First-principles data

| Compound | Symmetry | Method | Lattice constant a [Å] | Lattice constant c [Å] | Density [g/cm³] | Mean distance to the nearest neighbour [Å] | Mean distance from Cu to its 2 nearest neighbours [Å] | measured |
|---|---|---|---|---|---|---|---|---|
| tetragonal SrCu$_{2}$O$_{2}$ | I4$_{1}$/amd | HSE06 | 5.499 | 9.834 | 5.511 | 1.968 | 1.846 | a = 5.469, c = 9.826 Å (powder), density 5.54 g/cm³ (single crystal, X-ray density, X-ray diffraction) |